Computed values

[r²SCAN with HSE06 band edges] Na2Ba2UO2S4 in P-1, Na-site Mg (remark: further charges may be stable): zero phonon line (hole capture at charge 0) = 1.71 eV, relaxation energy (hole capture at charge 0) = 0.47 eV, mean phonon energy (hole capture at charge 0) = 49 meV, lower bound on the Huang Rhys factor (hole capture at charge 0) = 9.7, classical barrier to nonradiative capture (hole capture at charge 0) = 0.81 eV, emission peak if radiative (hole capture at charge 0) = 1.24 eV
[r²SCAN and r²SCAN+rVV10] Au2GeS3 in Cmc21 (remark: signs depend on the cell's orientation): electrons' part of the Pockels coefficient (r23) = 1.91 pm/V, electrons' part of the Pockels coefficient (r13) = 1.82 pm/V, electrons' part of the Pockels coefficient (r42) = 1.84 pm/V, electrons' part of the Pockels coefficient (r51) = 1.34 pm/V, electrons' part of the Pockels coefficient (r33) = 0.09 pm/V
[DFT-r2SCAN] ScPd2Au in P4/mmm: shear modulus = 64.7 GPa, Young's modulus = 171 GPa, Poisson ratio = 0.32, density = 11.6 g/cm³, hydrostatic bulk modulus = 159 GPa, universal anisotropy index = 0.44
[DFT-PBEsol] MgIrRhAl in F-43m, +3% biaxial strain in the (001) plane: density of states within about 0.2 eV of the Fermi level = 0.289 states/eV per atom, mean Fermi velocity = 8.552 10⁵ m/s, energy relative to the unstrained cell = 25.11 meV/atom, mean in-plane stress, positive in tension = 9.480 GPa
[DFT-r2SCAN] LiNd3SiS7 in P63: distance to the next valence band = 0.01 eV
[r²SCAN+rVV10] Eu(TeO3)I in P21/c: magnetic moment = 1.00 μB per atom
[DFT-r2SCAN] alpha-LiUO2(AsO4): shear modulus = 22.9 GPa, Young's modulus = 59.3 GPa, Poisson ratio = 0.29, density = 5.48 g/cm³, hydrostatic bulk modulus = 40.8 GPa, universal anisotropy index = 1.7
[DFT-r2SCAN] MoFe3Ni12 in P4/mmm: site moments (Mo) = 0.32 μB
[r²SCAN+rVV10] NiMnSe4 in P2/m: bulk modulus = 47 GPa
[DFT-r2SCAN] Pt2CoPdNi4Si4 in Amm2, (001) biaxial strain, ε = +0.5%: volume = 12.3 Å³ per atom
[DFT-r2SCAN] CsBiUO6 in Imma: formation energy = -2.21 eV per atom
[r²SCAN+rVV10 with HSE06 band edges] Ca2Al2O5(010) deposited on Ca2Ga2O5(010): valence offset (film less substrate) = 0.122 eV, conduction offset (film less substrate) = 1.41 eV
[r²SCAN+U] Ba2CuFe2F14 in C2/c: site moments (Cu) = -1.17 μB, site moments (Fe) = 3.64 μB
[r²SCAN+rVV10] TlLa2Cl7 in C2/m: formation energy = -2.44 eV per atom
[r²SCAN+rVV10] CsCl-type ScPt: shear modulus = 46 GPa, Young's modulus = 126 GPa
[HSE06+D3] chalcopyrite CuInS2 in I-42d: volume = 20.6 Å³ per atom; vs experimental value: volume 21.22 Å³/atom (diffraction)